Computed values

crystal; symmetry; case; theory; remark; result; observed
AgGaTe2; R3m; -; r2SCAN+rVV10; -; "orbital-resolved DOS at EF for Ag 4d (eV⁻¹ per Ag atom) 0.098; orbital-resolved DOS at EF for Ga 4s (eV⁻¹ per Ga atom) 0.060; orbital-resolved DOS at EF for Ga 4p (eV⁻¹ per Ga atom) 0.069; orbital-resolved DOS at EF for Te 5s (eV⁻¹ per Te atom) 0.011; orbital-resolved DOS at EF for Te 5p (eV⁻¹ per Te atom) 0.23"; -
Ir-Zn compound Ir2Zn3; C2/m; -; r²SCAN; -; "reflectivity (450 nm) 56 %; reflectivity (550 nm) 57 %; reflectivity (633 nm) 58 %; reflectivity (650 nm) 58 %"; -
Zr-Pt-Bi compound Zr2Pt2Bi; P4/mbm; -; r²SCAN; -; density of states at the Fermi energy 0.54 per eV per atom; -
bilayer NbFeTe3; -; -; r2SCAN+rVV10; this method failed a lab check: work of separation; separation work 0.338 J m⁻²; -
Cs6OCl4; R-3c; -; r2SCAN+rVV10; -; "valence-band hole effective mass within the ab plane 28 m0; hole eff. mass (c direction) 24 m0"; -
Fr2Ga2As2Se; C2/m; -; r2SCAN+rVV10; -; "conduction-band effective mass along b 0.13 m0; me* (14° from a*) 0.46 m0; electron effective mass in a direction tilted 14 degrees from the c axis 2.2 m0"; -
Nb-Al compound NbAl6; C2/m; +0.8% uniaxial strain along [001]; r²SCAN; -; "D(E) averaged from about 0.2 eV below to about 0.2 eV above EF 0.453 states/eV per atom; energy difference ΔE with respect to the unstrained lattice 0.557 meV/atom; uniaxial tensile stress (negative in compression) 1.482 GPa"; -
CuNb2O6 (copper niobium oxide); C2/m; -; r²SCAN; -; "distance to the convex hull 53 meV/atom; E_coh 6.12 eV per atom; calculated density 5.27 g/cm^3"; CuNb2O6 (phase not stated): density 5.6 g/cm³
In3NpCl6; P21/c; -; r2SCAN+U; -; "Np spin moment magnitude (with SOC) 3.57 μB; total spin magnetization with SOC 3.88 μB per formula unit"; -
WMoS4; P-3m1; -; r2SCAN+rVV10; -; "dNN(Mo–S) 2.40 Å; dNN(W–S) 2.41 Å"; -
CuPt-type InGaP2; -; -; GW (G₀W₀@r2SCAN); -; computed band-gap energy 1.59 eV; band gap 1.8 eV (CuPt-ordered, 298 K, spontaneously ordered sample, approximate value)
Nb-Rh-Pt compound NbRh5Pt6; Immm; -; r²SCAN; -; "Nb-site Vzz -0.71 ×10²¹ V/m²; η of the EFG at Nb 0.89; abs(CQ) for Nb 5.47 MHz; highest-frequency Nb NQR line 0.849 MHz"; -
Ba2ZnO3 (barium zinc oxide); C2/c; p-type carriers; r2SCAN + SOC; The holes are so heavy that they may hop rather than move in bands, which the calculation assumes; "highest power factor normalised by the relaxation time at 300 K 12 ×10¹⁰ W/(m K² s); highest power factor normalised by the relaxation time at 600 K 15 ×10¹⁰ W/(m K² s); highest power factor normalised by the relaxation time at 900 K 15 ×10¹⁰ W/(m K² s)"; -
K4NpPu3O12 (potassium neptunium plutonium oxide); C2/m; -; r2SCAN+U; -; "distance to the convex hull 41 meV/atom; calculated density 6.99 g/cm^3"; -
AgSe2O5; C2/c; -; r2SCAN+D3(BJ); doubtful; formation energy from the elements -0.67 eV per atom; -
Heusler HfCo2Sn; -; -; MS-B86bl; -; magnetic moment 0.50 μB/atom; saturation moment per atom 0.3925 μB
InSnSe3 (indium tin selenide); P-1; Sn_i^0, 30-atom cell; LDA; doubtful: the average over energy may be far from the value at the Fermi level itself, and can even change the other way; D(E) averaged from about 0.4 eV below to about 0.4 eV above EF 0.202 states/eV per atom; -
chalcopyrite InAlAs2; -; -; r²SCAN; -; formation energy from the elements -0.51 eV per atom; -
monoclinic HfO2; P21/c; Al on Hf's site next to Ta on Hf's site; HSE06; the host may rearrange around Al_Hf–Ta_Hf(+2); spin magnetic moment in the +2 charge state 2 μB; -
NdCuSb2 (neodymium copper antimonide); P4/nmm; -; r²SCAN; -; mean interband ε″ (800–2500 nm) 18; -
K2PdICl3; Amm2; -; r2SCAN+rVV10 shifted to the HSE06 gap; -; "real part of the refractive index for E ∥ a at 589 nm 1.71; n (E ∥ b, λ = 589 nm) 2.04; refractive index for 589 nm light polarised parallel to the c-axis 2.14"; -
MgHgSe2 (magnesium mercury selenide); I-42d; temperature: 300; r²SCAN; -; "lattice thermal conductivity along the most conductive direction at 300 K (BTE, r2SCAN) 0.83 W/mK; direction-averaged phonon thermal conductivity of the isotopically pure crystal at 300 K from the Boltzmann transport equation with r2SCAN 0.76 W/mK; 4-phonon to total scattering rate ratio for heat-carrying modes (phonon BTE, r2SCAN, 300 K) 36.4 %; cutoff MFP giving half of the total lattice thermal conductivity at 300 K by the BTE with the r2SCAN meta-GGA 21.5 nm; aa component of the lattice thermal conductivity tensor at 300 K (BTE with r2SCAN force constants) 0.71 W/mK; κ_lat,b (300 K, BTE, r2SCAN) 0.71 W/mK"; -
delafossite PtCoO2(01-12)/tetragonal SnO2(100) interface, lattice match 4; -; -; r2SCAN+rVV10; -; "minimum distance across the interface d_min 1.86 Å; interface dipole -1.12 eV"; -
Ni-Ir-Cu compound NiIrCu2; P4mm; -; r²SCAN; -; "reflectivity (450 nm) 63 %; reflectivity (550 nm) 70 %; reflectivity (633 nm) 72 %; reflectivity (650 nm) 72 %"; -